Calculated properties

We ran HSE06 on the (110) surface of CaAlB3O7 (Cmme) (ending in half a plane of BO over O, from the bulk band edges) and found that its surface electron affinity (EA) is 1.85 eV.

We ran r²SCAN on CaMgCu2 (Pnma) and found that its electron occupation of the 3d subshell per copper atom is 9.9 and its Cu 3d-band center vs. E_F (occupied states) is -3.03 eV.

When orthorhombic AgGaS2 is calculated with HSE06+D3, the calculated smallest valence-to-conduction band separation at the same k-point is 2.49 eV, the calculated SOC-corrected band gap is 2.48 eV, the ρ_calc is 4.79 g/cm^3 and the decomposition energy ΔE_d (compound minus competing phases) is -69 meV/atom. Measurements on AgGaS2 (Pna21) find a band gap of 2.7 eV (nanostructure, 295 K, optical absorption). Measurements on AgGaS2 (chalcopyrite, I-42d) find a density of 4.72 g/cm³ (X-ray).

We ran HSE06 on C30H28F4N12O6 (P-1) and found that its calculated smallest valence-to-conduction band separation at the same k-point is 3.96 eV and its calculated SOC-corrected band gap is 3.93 eV.